Calculated properties

1. Sc3Co3Ga8 [Immm, No. 71]: r²SCAN formation energy -0.5 eV per atom
2. Heusler Pd2ZrAl: MACE-MPA-0 (a learned potential that was trained on PBE), at its own relaxed structure and not DFT's formation energy -0.8 eV per atom
3. CsTlSnCl5Br [Imm2]: r²SCAN formation energy -1.5 eV per atom
4. MgZn3O4 [Cm]: r²SCAN formation energy -1.9 eV per atom
5. CaCuW2O8 [P-1]: r²SCAN+U formation energy -2.2 eV per atom
6. Zr2WMo [P4mm]: PET-OMat-S (machine-learned potential) formation energy 0.0 eV per atom
7. Mg10Cr3S13 [R3, No. 146]: r²SCAN formation energy -1.5 eV per atom
8. GdYbS3 [Cmcm, No. 63]: r²SCAN formation energy -2.2 eV per atom
9. CoPd2PtGe8 [C2, No. 5]: PBEsol formation energy -0.3 eV per atom
10. MnAgAu2S4 [I-42m, No. 121]: HSE06 formation energy -0.1 eV per atom
11. Ir2ZnIn2 [C2/c, No. 15]: r²SCAN formation energy -0.2 eV per atom
12. ZrMoS3Te [P3m1, No. 156]: r²SCAN+D3(BJ) formation energy -1.0 eV per atom
13. Hf4S5SeTe2 [Pm, No. 6]: rev-vdW-DF2 formation energy -1.4 eV per atom
14. AgInSiTe4 [I-4, No. 82]: r²SCAN+D3(BJ) formation energy -0.2 eV per atom
15. Hf3Co2Zn3 [P-62m, No. 189]: r²SCAN formation energy -0.3 eV per atom
16. C10H24GaN3 [P-1]: r²SCAN+rVV10 formation energy -0.1 eV per atom
17. NaP2Po [P21/m, No. 11]: r²SCAN+rVV10 formation energy -0.4 eV per atom
18. SnGe3S6SeTe [R3m, No. 160]: r²SCAN formation energy -0.2 eV per atom
19. strontium chlorate (Sr(ClO3)2) [Fdd2, No. 43]: r²SCAN formation energy -0.9 eV per atom; vs measured: formation enthalpy = -766 kJ/mol (single crystal, 298 K)
20. Sc2PdNi3Al2 [P3m1]: PET-OMat-S (machine-learned potential) formation energy -0.7 eV per atom
21. TiNF [Pmmn]: r²SCAN+rVV10 formation energy -2.5 eV per atom
22. B11 TiAu [P4/nmm, No. 129]: PBEsol formation energy -0.5 eV per atom
23. TiV2Ir [F-43m, No. 216]: r²SCAN formation energy -0.6 eV per atom
24. CaAgSeI [R-3m, No. 166]: rVV10 formation energy -1.3 eV per atom
25. Rb2Pm2HfTe6 [C2/m]: r²SCAN+rVV10 formation energy -1.4 eV per atom
26. Pd3Ag13 [Amm2]: r²SCAN formation energy -0.1 eV per atom
27. AgGa2S3Br [Cm, No. 8]: LDA (remark: doubtful: it includes the strain energy of another functional's geometry) formation energy -0.7 eV per atom
28. mitrofanovite Pt3Te4: rev-vdW-DF2 formation energy -0.4 eV per atom
29. SrAuSi [P-6m2, No. 187]: optPBE-vdW formation energy -0.7 eV per atom
30. Cs3Au2 [Pnma, No. 62]: r²SCAN formation energy -0.3 eV per atom
31. HfZrCr4 [F-43m, No. 216]: PET-OMat-S (machine-learned potential) formation energy -0.1 eV per atom
32. orthorhombic copper(II) telluride: r²SCAN formation energy -0.1 eV per atom; vs measured: formation enthalpy = -23.5 kJ/mol (at 298 K, from the electromotive force of cells)